Calculated properties

compound; space group; case; theory; result; experiment
K4TiSe4; P-43m; -; GGA-PBEsol; elastic constant C44 6.95 GPa; -
Rh2SrP2; I4/mmm, No. 139; -; PET-OMAD-S (machine-learned potential); "elastic constant C44 20.99 GPa; Poisson's ratio (Hill average) 0.305; longitudinal speed of sound in a polycrystal 4.456 km/s; transverse speed of sound in a polycrystal 2.358 km/s; elastic Debye temperature 299.9 K"; -
Ir2Sb; Fm-3m; -; GGA-PBEsol; "elastic constant C44 63.71 GPa; Drude plasma energy (mean over directions) 6.803 eV; resistivity times mean free path, ρλ (mean over directions) 10.55 10⁻¹⁶ Ω m²; Poisson's ratio (Hill average) 0.359; longitudinal speed of sound in a polycrystal 4.476 km/s; transverse speed of sound in a polycrystal 2.101 km/s"; -
VZn3; Pm-3m; at 2 GPa; GGA-PBEsol; "elastic constant C44 103.8 GPa; Poisson's ratio (Hill average) 0.269; longitudinal speed of sound in a polycrystal 5.654 km/s; transverse speed of sound in a polycrystal 3.176 km/s; elastic Debye temperature 445.7 K"; -
MgS; P63mc; -; PET-OMAD-S (machine-learned potential); "elastic constant C44 15.33 GPa; Poisson's ratio (Hill average) 0.364; longitudinal speed of sound in a polycrystal 6.121 km/s; transverse speed of sound in a polycrystal 2.830 km/s; elastic Debye temperature 336.0 K"; -
bcc Mo; -; -; GGA-PBE; "elastic constant C44 102.5 GPa; Poisson's ratio (Hill average) 0.299; longitudinal speed of sound in a polycrystal 6.450 km/s; transverse speed of sound in a polycrystal 3.454 km/s; elastic Debye temperature 457.9 K"; C44 = 109.2 GPa (bcc, 298 K), Poisson's ratio = 0.3 (bcc, polycrystal, from sound speeds), longitudinal speed of sound = 6250 m/s (298 K), transverse speed of sound = 3.4 km/s (293 K), Debye temperature = 474 K (from the elastic constants, on a single crystal)
TiSiC2; P-4m2, No. 115; -; PET-MAD-S 1.6 (machine-learned potential); "elastic constant C44 87.27 GPa; Poisson's ratio (Hill average) 0.311; longitudinal speed of sound in a polycrystal 9.169 km/s; transverse speed of sound in a polycrystal 4.801 km/s; elastic Debye temperature 704.6 K"; -
zincblende SiC; -; at 5 GPa; GGA-PBEsol; "elastic constant C44 253.5 GPa; Poisson's ratio (Hill average) 0.184; longitudinal speed of sound in a polycrystal 12.28 km/s; transverse speed of sound in a polycrystal 7.636 km/s; elastic Debye temperature 1159 K"; "SiC (3C, F-43m): Poisson's ratio = 0.17 (298 K, isotropic aggregate average from single-crystal elastic constants); SiC (3C, F-43m) at ambient pressure: C44 = 251 GPa (Brillouin spectroscopy), Debye temperature = 1200 K (quoted as acoustic-phonon Debye temperature, approximate); SiC (P63mc): transverse speed of sound = 7.62 km/s (ceramic, pressureless sintered Regular Hexoloy, residual porosity, density 3.152 g/cm3, ultrasonic); SiC (cubic, F-43m) at ambient pressure: longitudinal speed of sound = 11.2 km/s"